Calculations on HfZr2Ru5Si2 [P4/mbm] with r2SCAN yield a plasma frequency ωp of 1.51 eV, an rms band velocity at the Fermi level of 2.86 ×10⁵ m/s, a resistivity–mean free path product (ρλ) of 68.0 ×10⁻¹⁶ Ω m², a lowest plasma frequency ωp of 1.22 eV, a maximum plasma energy ħω_p of 1.96 eV and a figure of merit ρλ along the optimal transport axis of 38.7 ×10⁻¹⁶ Ω m². With HSE06, we obtain for AuO [P21/c] a high-frequency dielectric constant of 8.19, a RI of 2.86, a birefringence magnitude of 0.638, a sub-gap reflectivity R of 0.233 and an electronic polarisability of 4.97 Å³ per formula unit. With r2SCAN, we obtain for Sr2InAl3(010) surface [Cm] (Sr2InAl3-terminated, with Sr2InAl3 beneath) an E_vac − EF of 3.4 eV. Calculations on a substitutional N impurity at the S site (NS) in Ag2ZnSiS4 [Pmn21] (site 2a at 0 0.65 0.32, in the growth that favours it most) with r2SCAN with HSE06 band edges yield a ΔHf (EF = E_VBM + Eg/2) of 2.23 eV. Calculations on RbLiBe2Cl6 [R-3] with r2SCAN+rVV10 yield an EFG Vzz (Rb) of -1.05 ×10²¹ V/m², a ηQ(Rb) of 0.00, a modulus of the rubidium nuclear quadrupole coupling e²Qq/h of 3.37 MHz, a Rb NQR frequency ν_NQR (highest line) of 1.69 MHz, an EFG Vzz (Li) of 0.011 ×10²¹ V/m² and a ηQ(Li) of 0.00. Calculations on thallium lead iodide [Cmcm] with r2SCAN with spin–orbit coupling yield a thermoelectric power of the undoped crystal parallel to the a axis at 900 K of -775 μV K⁻¹, an intrinsic Seebeck coefficient along the b axis at 900 K of -646 μV K⁻¹ and an intrinsic c-axis thermopower at 900 K of -351 μV K⁻¹. With r2SCAN with HSE06 band edges, we obtain for an Al-on-N antisite (AlN) in rocksalt aluminum nitride (remark: further charges may be stable) a number of unpaired spins in charge state +4 of 0.00, a number of unpaired spins in charge state +3 of 1, a number of unpaired spins in charge state +1 of 1, a number of unpaired spins in charge state 0 of 0.00, a number of unpaired spins in charge state -1 of 1 and a number of unpaired spins in charge state -2 of 0.00. Experiment gives unstrained Sn (I41/amd) a resistivity of 11.5 μΩ cm (polycrystal, 273 K, handbook value). With r2SCAN, we obtain for β-Sn [I41/amd] (+3% uniaxial strain along [110]) a bulk resistivity at room temperature of 11 micro-ohm cm. Calculations on Ba2NiPtO6 [Fm-3m] with r2SCAN+U yield a D(EF) of 0.37 per eV per atom. With r2SCAN, we obtain for Y2SnN [P63/mmc] an unscreened plasma energy of the conduction electrons of 3.85 eV, a lowest principal unscreened plasma frequency of 1.75 eV, a lowest plasmon frequency of 8.13 eV, a −ε1/ε2 at 633 nm of 0.11 and a fraction of incident sunlight absorbed by an opaque specimen of 45 %. Calculations on Hg2CdTe3 [Cc] (at 300 K) with r2SCAN+rVV10 yield a cutoff frequency for 50% of the phonon heat transport in 100 nm grains of 25 cm-1 and a cutoff frequency for 90% of the phonon heat transport in 100 nm grains of 74 cm-1. With r2SCAN, we obtain for SrMg2Al2N4 [Cm] (at 300 K) an intragrain lattice thermal conductivity along a for a grain size of 100 nm of 6.1 W/m·K, a lattice thermal conductivity along the b axis within a single 100 nm grain of 12 W/m·K and a single-grain lattice thermal conductivity κl (c axis, 100 nm grain) of 5.9 W/m·K. With r2SCAN, we obtain for ScTi5W2Zn4 [I4/mmm] (remark: doubtful: the cell and its end members may not have kept one structure) a mixing energy relative to Ti3WZn2 and Sc3WZn2 in the P4/mmm structure of -39.34 meV per atom. Calculations on La5Pd5Au2 [C2/m] with r2SCAN yield a reflectance dip wavelength of 470 nm and a R at the reflectance dip of 40 %. With r2SCAN, we obtain for Ti3NbMn4 [Pmmm] a volume of 14 Å^3/atom. With PBEsol, we obtain for Ni2CuIn3 [P-3m1] a ΔEf of -0.1 eV atom⁻¹.